{"compound": "MnNb3S6", "space_group": "P6322, hexagonal", "experimental value": "resistivity 150 μΩ cm (298 K, layered crystal)", "method": "PBEsol", "ρ(300 K) [micro-ohm cm]": 88.0}
{"compound": "L12 Ni3Sn", "space_group": "Pm-3m, cubic", "experimental value": "Ni3Sn (P63/mmc): resistivity 6.5 μΩ cm (single crystal, 300 K, resistivity with current along c)", "method": "r2SCAN", "ρ(300 K) [micro-ohm cm]": 36.0}
{"compound": "Nb3B4", "space_group": "Immm", "experimental value": "resistivity 34 μΩ cm (298 K)", "method": "r2SCAN", "ρ(300 K) [micro-ohm cm]": 9.9}